Values from experiment

As measured, CaCu2O3 (Pmmn, 12 atoms per cell) is found to have a unit cell volume of 140.4 Å³.

As measured, LaInAu (P-62m, Z = 3, diffraction) is found to have a unit cell volume of 223.1 Å³.

Ba2EuSbO6 (Fm-3m, Z = 4, diffraction) was studied experimentally, and its unit cell volume equals 611.7 Å³.

KMgAs (P4/nmm, 6 atoms per cell) was studied experimentally, and its unit cell volume equals 159.5 Å³.

SiO2 (Pnnm, 108 atoms per cell, 333 K, diffraction) was studied experimentally, and its unit cell volume equals 1955 Å³.

C6H5O2N2I (P-1, Z = 2, 120 K, diffraction) was studied experimentally, and its unit cell volume equals 377 Å³.

As measured, Cu2FeGeS4 (I-42m, Z = 2, polycrystal) is found to have a unit cell volume of 299.6 Å³.

As measured, IrSb3 (skutterudite, Im-3, 32 atoms per cell) is found to have a unit cell volume of 793.1 Å³.

Ni2MgSb (L2_1, Fm-3m, 16 atoms per cell) was studied experimentally, and its unit cell volume equals 221.4 Å³.

AgB(CN)4 (P-43m, Z = 1, single crystal, single-crystal X-ray diffraction) was studied experimentally, and its unit cell volume equals 188.3 Å³.

As measured, Sm3Si2ClO8 (Pnma, 56 atoms per cell, diffraction) is found to have a unit cell volume of 791.9 Å³.

NiSn2Au (P-3m1, Z = 1, single crystal, X-ray diffraction) was studied experimentally, and its unit cell volume equals 77.95 Å³.